First-principles data

compound & symmetry & case & theory & remark & result & lab value \\
\hline
Cu$_{3}$SrBa$_{2}$O$_{6}$ & P4/mmm & - & r²SCAN+U & - & E$_{form}$ -1.89 eV atom⁻¹ & - \\
Fe$_{2}$Sr$_{3}$O$_{5}$ & Immm & external pressure of 6 GPa & r2SCAN & - & DOS within ~0.2 eV of E$_{F}$ 0.225 states/eV per atom; spin polarization near E$_{F}$ -69.98 %; largest atomic spin magnetic moment 3.202 Bohr magnetons & Fe2Sr3O5 (Immm) at ambient pressure: ordered moment 2.76 μB (for Fe, 1.4 K, neutron powder diffraction) \\
Bi$_{2}$NdO$_{4}$Cl & P4/mmm & (114) slab, BiO$_{2}$ termination above NdCl & r2SCAN & - & E$_{surf}$ 0.77 J/m2 & - \\
Cr$_{2}$BaRb$_{2}$O$_{8}$ & R-3m & - & r2SCAN & - & band center of the strongest IR absorption 909 1/cm; IR intensity of the most intense mode 3333 km/mol; summed IR intensity ΣI_IR 5315 km/mol; highest LO frequency of the IR-active modes 984 1/cm & - \\
AlCo$_{3}$Ti$_{2}$ & R-3m & at the lattice parameters of Sc$_{2}$Co$_{3}$Al & HSE06 & doubtful: it relaxed to a cell whose proportions differ from the given one's by over 8% & theoretical electronic band gap 0.00 eV & - \\
FeMnNbGe & F-43m & - & r2SCAN & - & real dielectric function ε$_{1}$(633 nm) 4.8; ε″(633 nm) 20 & - \\
WCuO$_{4}$ & P-1 & Cu_W + W_Cu antisite pair, charge: 0 & r2SCAN & - & antisite pair formation energy (nearby sites) 3.89 eV & - \\
AlBaRbF$_{6}$ & P-31c & - & r2SCAN & - & energy separation ΔE to the next valence band 0.00 eV & - \\
LaIr2GeSi & I4mm & - & PBEsol + SOC & - & room-temperature resistivity 22.0 micro-ohm cm & - \\
Ga$_{4}$InLiSe$_{8}$ & P-42m & - & PBEsol0 & - & theoretical lowest direct bandgap 2.419 eV & - \\
alpha-ThC$_{2}$ & - & - & r2SCAN & - & E$_{form}$ -0.39 eV atom⁻¹ & formation enthalpy -117 kJ/mol (α, monoclinic) \\
VInCuO$_{5}$ & P2$_{1}$/c & - & r²SCAN+U & - & hull distance 1 meV atom⁻¹; D$_{calc}$ 5.17 g/cm3 & - \\
HfP$_{2}$S$_{6}$ & R3 & - & r²SCAN+rVV10 & - & bulk modulus K 22 GPa & - \\
LiZn2GaS4 & I-42m & - & HSE06 & - & theoretical electronic band gap 3.74 eV & - \\
ThPbRb$_{2}$Se$_{4}$ & P2/m & - & r²SCAN+rVV10 & - & vibrational free energy F$_{vib}$ at T = 50 K 17 meV atom⁻¹; vibrational free energy F$_{vib}$ at T = 100 K 9 meV atom⁻¹; vibrational free energy F$_{vib}$ at T = 200 K -21 meV atom⁻¹; vibrational free energy F$_{vib}$ at T = 298 K -64 meV atom⁻¹; vibrational free energy F$_{vib}$ at T = 600 K -238 meV atom⁻¹; vibrational free energy F$_{vib}$ at T = 1000 K -529 meV atom⁻¹ & - \\
amorphous Ga95Zn5 oxide & - & - & r2SCAN & a learned potential made the glass & low-frequency dielectric constant 11.508 & - \\
cubic pyrochlore Ti$_{2}$Bi$_{2}$O$_{7}$ & - & mobile electrons & r²SCAN + SOC & - & (PF/τ)_max (300 K) 18 ×10¹⁰ W/(m K² s); (PF/τ)_max (600 K) 27 ×10¹⁰ W/(m K² s); (PF/τ)_max (900 K) 31 ×10¹⁰ W/(m K² s) & - \\
BiLuO$_{3}$ & Pnma & - & r2SCAN & - & Bi–O nearest-neighbor distance 2.18 angstrom; Lu–O nearest-neighbor distance 2.23 angstrom & - \\
HgGe$_{2}$Sn$_{2}$Te$_{5}$ & Imm2 & - & PBEsol & - & wavenumber of the lowest-lying optical phonon at the Brillouin zone centre (negative if imaginary) -55.84 1/cm & - \\
FeNb & Pm-3m & - & r2SCAN & - & avg. Bader charge (Nb) 0.77 e; avg. Bader charge (Fe) -0.77 e & - \\
RaPuO4(OH)·H2O & P-1 & - & r²SCAN+U & - & hull distance 14 meV atom⁻¹; D$_{calc}$ 6.35 g/cm3 & - \\
ordered InSe$_{0.5}$S$_{0.5}$ & P2/m & - & MS-B86bl & - & effective mass of electrons 0.14 m₀ & - \\
CoO$_{2}$ & Pnnm & - & r²SCAN+U & - & unscreened plasma frequency 0.54 eV; Fermi-surface rms average of v$_{F}$ 2.25 ×10⁵ m/s; λ × ρ$_{0}$ 397 ×10⁻¹⁶ Ω m²; lowest Drude plasma frequency 0.34 eV; largest intraband plasma frequency 0.80 eV; resistivity–mean free path product along the best axis 201 ×10⁻¹⁶ Ω m² & - \\
VRbCsF$_{2}$Br$_{4}$ & I-4m2 & - & HSE06 & doubtful & directionally averaged hole effective mass (harmonic mean) 1.373 m₀ & - \\